[HSE06] Mg2Pb3Se5 in R-3m, #166, (11-20) biaxial strain, ε = +1%: theoretical smallest direct gap = 1.123 eV, energy relative to the unstrained cell = 1.481 meV/atom, mean in-plane stress, positive in tension = 0.943 GPa
[CAM-B3LYP] In2AgPSe2 in I-4m2, #119, (001) biaxial strain, ε = +1%: theoretical smallest direct gap = 3.338 eV
[PBEsol] TlK2Br3 in Immm, #71: theoretical smallest direct gap = 3.562 eV
[M06-SX] CsCl-type strontium telluride in Pm-3m, #221: theoretical smallest direct gap = 1.077 eV, hole mass (harmonic mean over directions) = 0.279 m_e, median energy of the optical transitions = 5.486 eV [measured: SrTe (Fm-3m): smallest direct gap = 3.6 eV (optical spectroscopy)]
[HISS] (100)-oriented scandium(III) selenide surface in P21/m, #11, 13.0 Å thick film: theoretical smallest direct gap = 2.348 eV [measured: bulk Sc2Se3 (Fddd): band gap = 2.13 eV]
[HSE12s] BaCu2SiSe2Te2 in C2: theoretical smallest direct gap = 2.173 eV, hole mass (harmonic mean over directions) = 1.290 m_e, shear modulus (Hill average) = 16.00 GPa, Young's modulus (Hill average) = 40.96 GPa, Poisson's ratio (Hill average) = 0.280, longitudinal speed of sound in a polycrystal = 3.161 km/s
[HSE06+D3(BJ)] BSe in R-3m, sheet, 2 layers: theoretical smallest direct gap = 3.972 eV
[HSE06] SrBa2S3 in Immm, #71: theoretical smallest direct gap = 3.306 eV, hole mass (harmonic mean over directions) = 0.557 m_e
[HSE06] Sc2InGaN4 in Pm: theoretical smallest direct gap = 2.766 eV
[DD-PBE0] Cu2KRb3As2 in Pm, #6, using the Rb3KCu2P2 cell parameters: theoretical smallest direct gap = 2.002 eV
[PBEsol] Mg2LaCdP3 in P63/mmc: theoretical smallest direct gap = 1.107 eV
[GW (G₀W₀@HSE06)] Sn2TiO6 in P-31m, #162: theoretical smallest direct gap = 4.658 eV
[HSE06] pseudobrookite TiSc2O5: theoretical smallest direct gap = 4.975 eV
[r²SCAN0] Si7C in I-42m, #121: theoretical smallest direct gap = 1.732 eV
[DD-PBE0] calcium thioaluminate in R-3m, #166, shear strain of +1.5% between the [1-100] and [0001] directions: theoretical smallest direct gap = 3.289 eV [measured: unstrained CaAl2S4 (Fddd): band gap = 4.63 eV (single crystal, 300 K, optical energy gap)]
[AK13] P2TeO8 in C2/m, #12: theoretical smallest direct gap = 2.836 eV